According to r²SCAN, HgW6O18 (P6) has an incompressibility of 135 GPa.
According to r²SCAN, TbPd2Si (terbium palladium silicide) (Pnma, #62) has an incompressibility of 136 GPa.
At the r²SCAN level, V4WRu (P4/mmm) shows an incompressibility of 243 GPa.
At the PET-OMat-S (machine-learned potential) level, MnFe5Pt2 (I4/mmm) shows an incompressibility of 117 GPa.
According to r²SCAN, SrMgNi2 (Pmma) has an incompressibility of 49 GPa.
At the r²SCAN level, Mn2Co4GaGe (manganese cobalt gallium germanide) (R-3m, #166) shows an incompressibility of 203 GPa.
At the r²SCAN level, AlAs3O9 (Cc, #9) shows an incompressibility of 61 GPa.
According to r²SCAN, La2Ni3P4 (P-4m2) has an incompressibility of 126 GPa.
According to r²SCAN, YCrB4 (yttrium chromium boride) (Pbam, #55) has an incompressibility of 203 GPa.
According to r2SCAN0, 2H-zinc sulfide has an incompressibility of 81 GPa. Experiment gives it a bulk modulus of 80 GPa (energy-dispersive x-ray diffraction in a diamond anvil cell).
According to r²SCAN, copper tetraborate (Cmcm, #63) has an incompressibility of 223 GPa.
According to r²SCAN, Co4Al13 (C2/m) has an incompressibility of 130 GPa.
At the r²SCAN level, Zr4Pd3Au (Pm) shows an incompressibility of 144 GPa.
At the r2SCAN+rVV10 level, KTl3Cl4 (potassium thallium chloride) (Im-3m, #229) shows an incompressibility of 30 GPa.
According to r²SCAN, BaMg2Ag intermetallic (Cmcm, #63) has an incompressibility of 27 GPa.
At the GGA-PBEsol level, TaRh3B (Pm-3m) shows an incompressibility of 268 GPa.
At the r²SCAN level, Al2C (aluminum carbide) (P-3m1, #164) shows an incompressibility of 135 GPa.
At the r²SCAN level, Mn2VGe (manganese vanadium germanide) (Fm-3m, #225) shows an incompressibility of 109 GPa.
At the r²SCAN level, CaCu2SiS4 (I-42m, #121) shows an incompressibility of 67 GPa.
At the r²SCAN level, CsSnBi intermetallic (Cmc2_1, #36) shows an incompressibility of 10 GPa.
According to r²SCAN, NiBe7 intermetallic (Fm-3m, #225) has an incompressibility of 142 GPa.
At the r2SCAN+rVV10 level, C36 Laves phase MgNi2 shows an incompressibility of 141 GPa.
At the SevenNet-0+D3(BJ) (machine-learned potential) level, Ba2Ag2ZnO2Se2 (I4/mmm, #139) shows an incompressibility of 64 GPa.
According to r²SCAN, TaNi4Ir intermetallic (F-43m, #216) has an incompressibility of 273 GPa.